Computed values

We ran DFT-r2SCAN on a Zn2La2O5(0 1 0) slab (#62) (top layer O, then La, from the bulk band edges) and found that its surface electron affinity (EA) is 0.85 eV.
We ran DFT-HSE06 on a hexagonal elpasolite AlNaCs2F6(01-12) slab (top layer Cs, then F, from the bulk band edges) and found that its surface electron affinity (EA) is -1.27 eV.
We ran DFT-HSE06 on a C24H26Cd2N4O10(-1 1 1) slab (#2) (top layer H, then 2 H, from the bulk band edges) and found that its surface electron affinity (EA) is 2.20 eV.
When a V4MgO8(0 0 1) slab (#5) (top layer V2O2, then O, from the bulk band edges) is calculated with r²SCAN+U, the surface electron affinity (EA) is 3.98 eV.
We ran DFT-r2SCAN on an In2MgN2(0001) slab (#166) (top layer In, then N, from the bulk band edges) and found that its surface electron affinity (EA) is 4.60 eV.
We ran DFT-r2SCAN on a BaMg2B2O6(0 1 0) slab (#2) (top layer O, then O and MgB, from the bulk band edges) and found that its surface electron affinity (EA) is 1.57 eV.
We ran DFT-HSE06 on a Re6Ba2S11(10-14) slab (#167) (top layer S, then S, Re and S, from the bulk band edges) and found that its surface electron affinity (EA) is 2.75 eV.
We ran DFT-r2SCAN on a ZnMgSi2As4(1 0 1) slab (#82) (top layer half a layer of As, then Zn, from the bulk band edges) and found that its surface electron affinity (EA) is 3.48 eV.
When a KB5O7(OH)2·H2O(0 0 1) slab (#14) (top layer H, then O (out of B2O), O2H (out of O3H), half a layer of O, O (out of O3H), B, B (out of BO), 2 B and O, from the bulk band edges) is calculated with DFT-HSE06, the surface electron affinity (EA) is 1.08 eV.
When a CdTe(0 0 1) slab (#61) (d_slab = 8.0 Å) is calculated with r²SCAN+rVV10, the surface electron affinity (EA) is 3.70 eV. Experiment gives CdTe (F-43m) a surface electron affinity of 4.28 eV.
When a CdLiCsP2O7(1 1 0) slab (#26) (top layer 2 Cs, then O, from the bulk band edges) is calculated with DFT-r2SCAN, the surface electron affinity (EA) is 1.61 eV.
We ran r²SCAN+rVV10 on the (010) surface of InGaS3 (Cmc21) (ending in S over S and Ga, from the bulk band edges) and found that its surface electron affinity (EA) is 4.72 eV.